Computed values

With r²SCAN, we obtain for Ti₇ZrN₈ (Fm3̄m) a mean ε2 over 800–2500 nm (interband only, no Drude term) of 8.1.
Calculations on Na3Sc3ZrSe8 (R-3m) with r²SCAN yield a conduction-band effective mass parallel to the ab plane of 0.72 m0 and a c-axis electron effective mass of 1.7 m0.
With r2SCAN+rVV10, we obtain for PbCa₃Te₄ (Pm3̄m) a bulk modulus B0 of 42 GPa.
Calculations on Cu₂Sr₂O₅ (Pbam) (-2% [001] uniaxial strain) with HSE06 (remark: doubtful) yield a calculated band gap Eg of 0.7 eV.
With r2SCAN+U, we obtain for HfNi₂BaO₆ (Pm) (remark: the magnetic order is undecided) a largest site-resolved magnetic moment of 1.44 Bohr magnetons, a saturation magnetization of 0.00 T, an abs(P(EF)) of 0.00 % and a FM stabilisation energy against the most favourable competing order of -2 meV per magnetic atom.
With r²SCAN, we obtain for PdRu₂Sc₃ (P4/mmm) a second-order elastic constant C11 of 257 GPa, a second-order elastic constant C12 of 83.0 GPa, a second-order elastic constant C13 of 86.4 GPa, a second-order elastic constant C33 of 239 GPa, a second-order elastic constant C44 of 47.5 GPa and a second-order elastic constant C66 of 51.4 GPa.
With r2SCAN+rVV10, we obtain for C₄H₇O₂N (P2₁) a volume of 8 Å^3/atom. Measurements on it find a volume of 8.71 Å³/atom (295 K, diffraction).
With r2SCAN+rVV10 shifted to the HSE06 gap, we obtain for C12H14I6N2 (P-1) a n∞ of 2.27, a clamped-ion dielectric permittivity ε(∞) of 5.16, a real part of the complex refractive index at 589 nm of 2.70, a birefringence in the long-wavelength limit of 1.174, a double refraction for 589 nm light of 1.797 and a direct absorption onset at α = 1 μm⁻¹ of 2.17 eV.